Simulation summary

AlMn2 in No. 140 | mBEEF (remark: not the ground state; doubtful) | V/N 11.9 Å³ per atom
In2Pt2Sc in No. 59 | r2SCAN+rVV10 | V/N 19.9 Å³ per atom
berryite (Ag2Bi7Cu3Pb3S16) | r2SCAN meta-GGA | V/N 23.6 Å³ per atom; vs measured: volume 23.32 Å³/atom (diffraction)
Au2Ba3Zn4 in No. 12 | r2SCAN meta-GGA | V/N 28.0 Å³ per atom
Fe8Nb3Sc in No. 160 | r2SCAN meta-GGA | V/N 13.9 Å³ per atom
CdF6Tl in No. 2 | HSE06+D3(BJ) | V/N 17.1 Å³ per atom
chalcopyrite cadmium tin diarsenide in No. 122 | DFT-LDA | V/N 27.1 Å³ per atom
Al4As2Se3 in No. 4 | r2SCAN+rVV10 | V/N 24.0 Å³ per atom
AlLa2Ru in No. 8 | r2SCAN meta-GGA | V/N 29.6 Å³ per atom
Nb3Te2 in No. 139, -1% (001) biaxial strain | rVV10 | V/N 23.1 Å³ per atom
Nb4MoNi in P4/mmm | HSEsol | V/N 15.8 Å³ per atom
AlGaInPTe3 in No. 8 | PET-OMat-S (machine-learned potential) | V/N 30.4 Å³ per atom
double perovskite Sr2AlTaO6 in Fm-3m | PET-OMat-S (machine-learned potential) | V/N 12.1 Å³ per atom
Ag2Bi4La2Pd in No. 123 | r2SCAN+rVV10 | V/N 27.3 Å³ per atom
CePtCd in P-62m | r2SCAN meta-GGA | V/N 23.1 Å³ per atom
SeZr2 in No. 129 | vdW-DF3-opt1 | V/N 20.9 Å³ per atom; vs measured: SeZr2 (Pnnm): volume 19.98 Å³/atom (diffraction)